Simulation summary

crystalline Ni3Al on an Al2O3 substrate by r²SCAN (remark: a learned potential made the glass; this method failed its lab check) => Φ_m,eff 4.640 eV
Hf3O3N2 (Cm) by r²SCAN => electron polaron coupling constant α 2.28, electron polaron binding energy E_p 190 meV, hole–LO-phonon Fröhlich coupling α_h 2.47, E_b (hole polaron) 207 meV, average LO phonon energy 82 meV
CaMnFeF6 (P4_2nm) by HSE06 => largest sphere-integrated Mn moment magnitude 4.26 μB, largest sphere-integrated Fe moment magnitude 3.48 μB
AuInS2 (P42/m), +1% biaxial strain in the (001) plane, other dimensions held by PBEsol (remark: doubtful: it relaxed to a cell whose proportions differ from the given one's by over 8%) => electron effective mass m* 0.92 m₀
Na3BP2 (P2_1/c) by r²SCAN => heat of formation -0.47 eV/atom
PtGe/AlP(001) Schottky junction by r2SCAN with HSE06 band edges (remark: this method failed a lab check: a barrier's change between two contacts on one III–V crystal; this method failed a lab check: a barrier's change between two nitrides or other such compounds on Si or Ge) => E_c − E_F at the interface 0.896 eV, E_F − E_v at the interface 1.36 eV
V5Ge3 (P6_3/mcm), +1% strain applied along the [1-100] axis by r²SCAN (remark: doubtful) => mean atomic volume 14.2 A^3/atom [lab value: unstrained V5Ge3 (P63/mcm): volume 14.23 Å³/atom (diffraction)]
BaLa2F8 (C2/m) by r2SCAN shifted to the HSE06 gap => static refractive index n(0) 1.57, ε_∞ 2.47, index of refraction at 589 nm 1.58, Δn (long-wavelength limit) 0.020, birefringence at 589 nm 0.020, constringence 100
Bi4Ti3O12 (Aea2) by r²SCAN => Kurtz–Perry effective second-harmonic generation coefficient d_KP 7.49 pm/V, max. d_SHG (all polarizations parallel) 16.4 pm/V, nonlinear optical Miller delta δ_M 0.052 pm/V
Ba3Si3ON5Cl (Cc) by r²SCAN => 2p orbital population per N atom (occupied states) 4.6, mean energy of the filled nitrogen 2p states measured from the valence band edge -2.79 eV, 3p orbital population per Cl atom (occupied states) 5.7, mean energy of the filled chlorine 3p states measured from the valence band edge -3.93 eV
BaSiO3 (P212121), interstitial O by r2SCAN with HSE06 band edges => no. of unpaired e⁻ (charge +1) 1, no. of unpaired e⁻ (charge 0) 0.00, no. of unpaired e⁻ (charge -1) 1, no. of unpaired e⁻ (charge -2) 0.00
Ba2Cu2In (Immm) by PBEsol => heat of formation -0.14 eV/atom
RbK2Cu3P2 (R-3m) by r2SCAN shifted to the HSE06 gap => theoretical onset energy in excess of the band gap E_g 0.02 eV, direct absorption onset at α = 10 μm⁻¹ 2.45 eV, coefficient of direct absorption for 589 nm light 1.2 per μm, photovoltaic efficiency limit of a 0.5 μm film from direct optical transitions 20.3 %
CaLaY2Sb4 (P2/m) by r2SCAN+rVV10 => calcium electric field gradient (V_zz) -0.09 ×10²¹ V/m², Ca quadrupolar asymmetry parameter η_Q 0.43, modulus of the calcium nuclear quadrupole coupling e²Qq/h 0.085 MHz, highest NQR transition frequency for Ca 0.018 MHz, lanthanum electric field gradient (V_zz) 0.65 ×10²¹ V/m², La quadrupolar asymmetry parameter η_Q 0.06
Y2PdGa (Amm2) by r²SCAN => plasma energy 2.94 eV, rms band velocity at the Fermi level 3.42 ×10⁵ m/s, interconnect figure of merit ρλ 21.5 ×10⁻¹⁶ Ω m², minimum plasma frequency 2.07 eV, highest plasma frequency ω_p in any direction 4.05 eV, resistivity scaling figure of merit ρλ for the best axis 13.0 ×10⁻¹⁶ Ω m²
Ag5Zn (Cm) by r²SCAN => reflectance at a wavelength of 450 nm 87 %, reflectance at a wavelength of 550 nm 90 %, reflectance at a wavelength of 633 nm 90 %, reflectance at a wavelength of 650 nm 89 %
AgPtTe4 (C2/m) by r2SCAN+rVV10 => CIE L* 88, color coordinate a* -1, color parameter b* 4, CIE 1976 a,b chroma 4
FeSnSbO6 (P4_2nm) by r2SCAN+U and HSE06 => 11 component of the elastic stiffness tensor in Voigt notation 263 GPa, 12 component of the elastic stiffness tensor in Voigt notation 174 GPa, 13 component of the elastic stiffness tensor in Voigt notation 149 GPa, 33 component of the elastic stiffness tensor in Voigt notation 436 GPa, 44 component of the elastic stiffness tensor in Voigt notation 104 GPa, 66 component of the elastic stiffness tensor in Voigt notation 201 GPa
SnGe3Te4 (Pmn2_1), hole transport by r2SCAN + spin-orbit coupling (remark: The undoped crystal's own electrons and holes change the coefficient by 10 μV/K or more up to 10¹⁸ per cm³ at 600 K and up to 10¹⁹ at 900 K, and the second set's often at heavier doping and lower temperature too. Those values hang on the gap, and on giving electrons and holes the same relaxation time. r2SCAN usually makes a gap too narrow. HSE06 gives these bands a gap of 0.64 eV) => maximum power factor per unit relaxation time (PF/τ) for Seebeck magnitudes ≥ 100 μV/K at 300 K 19 ×10¹⁰ W/(m K² s)
SbF5 (C2/c), electrons in the conduction band by r2SCAN + spin-orbit coupling => S at carrier concentration 1e+18 cm⁻³ and T = 900 K -617 μV/K, S at carrier concentration 1e+19 cm⁻³ and T = 900 K -419 μV/K, S at carrier concentration 1e+20 cm⁻³ and T = 900 K -228 μV/K, S at carrier concentration 1e+21 cm⁻³ and T = 900 K -81 μV/K
Li2VBr4 (Cmmm) by r2SCAN+U => AFM ordering temperature (T_N) 7.1 K, mean-field ordering temperature 21 K, θ_CW -24 K, width of the magnon spectrum 3.5 meV, max. magnon speed 2.0 km/s, minimum spin-wave velocity 0.46 km/s
C20H18N2O2S2 (P-1) by r2SCAN+rVV10 => theoretical energy band gap 1.37 eV
Cu3MgCr4O12 (Im-3) by r2SCAN+U => net magnetic moment μ 0.00 μB per atom
Sr2CaAl (P4/mmm) by r²SCAN => mean atomic volume 39.9 A^3/atom